First-principles data

Calculations on BaPd₂Si₂ (Cmcm, No. 63) with r2SCAN meta-GGA yield a R(450 nm) of 39 %, a R(550 nm) of 49 %, a R(633 nm) of 49 % and a R(650 nm) of 48 %.
Calculations on Fe14O15 (P-1) (at 600 K) with r²SCAN+U yield a cubic anharmonic force as a percentage of the harmonic force at classical thermal displacements of 27 and a Γ_4ph as a percentage of Γ_total for heat-carrying phonons of 9.
Calculations on PtAu₅Zn₆ (Immm, No. 71) with r2SCAN meta-GGA yield a G-modulus of 19.5 GPa, an elastic modulus (E) of 55.9 GPa, a ν of 0.43, a crystal density of 14.1 g/cm³, a bulk modulus B of 140 GPa and a universal anisotropy factor AU of 27.
When unstrained W2B (I4/mcm) is measured, the volume is 12.26 Å³/atom (diffraction). With r2SCAN meta-GGA, we obtain for tungsten hemiboride (I4/mcm, No. 140) (+3% axial strain in the [100] direction) a V/N of 12.4 A^3/atom.
Calculations on Ca7H12Cl2 (P-6) with r2SCAN meta-GGA yield an average vibrational frequency of the calcium atoms of 188 cm-1, an average vibrational frequency of the hydrogen atoms of 892 cm-1 and an average vibrational frequency of the chlorine atoms of 167 cm-1.
Calculations on Mn3Ga2O8 (C2/m) with r²SCAN+U+rVV10 (remark: the magnetic order is undecided) yield a max. atomic moment of 3.34 μB, a Js of 0.94 T and an energy change from FM to the most stable non-FM ordering of 1 meV per magnetic atom.
With r2SCAN meta-GGA, we obtain for Ca₄Ag₃Al (Pmm2, No. 25) a bulk modulus of 36 GPa.
With r2SCAN meta-GGA, we obtain for Sc2VC3 (Pbam) a mean atoms-in-molecules (AIM) charge on Sc of 1.69 e, a mean atoms-in-molecules (AIM) charge on V of 1.39 e and a mean atoms-in-molecules (AIM) charge on C of -1.59 e.
With r2SCAN meta-GGA, we obtain for HfFe₇Co₈ (Pm-3m, No. 221) a V/N of 12.0 A^3/atom.
Calculations on amorphous SiO2/HfO2 with an oxide layer of 75% Ce and 25% La with r2SCAN meta-GGA (remark: a learned potential made the glass) yield a change in threshold voltage of -0.489 V and a thickness increment Δt of 2.97 Å.
With r2SCAN meta-GGA, we obtain for PrTl (Pm-3m, No. 221) an interband ε2 averaged over 800–2500 nm of 40.
With DFT (PBEsol), we obtain for MgHg7SSe7 (P3m1) a V/N of 28.1 A^3/atom.